Computed values

We ran r2SCAN on ScPdSi in No. 62 and found that its energy above the ground-state hull is 0.0 meV per atom, its atomization energy per atom is 5.27 eV atom⁻¹, its DOS at E$_F$ is 0.49 per eV per atom, its γ$_{bare}$ is 3.48 mJ/(mol K²) and its mass density is 6.01 g/cm3. Experiment gives it a Sommerfeld coefficient of 4.89 mJ/(mol K²) (from 1.9 to 6 K, from the heat capacity, on a polycrystal).

When FeCu$_2$ in No. 139 is calculated with r2SCAN, the energy above the ground-state hull is 100 meV per atom, the atomization energy per atom is 4.05 eV atom⁻¹, the DOS at E$_F$ is 0.49 per eV per atom, the γ$_{bare}$ is 3.42 mJ/(mol K²) and the mass density is 8.67 g/cm3.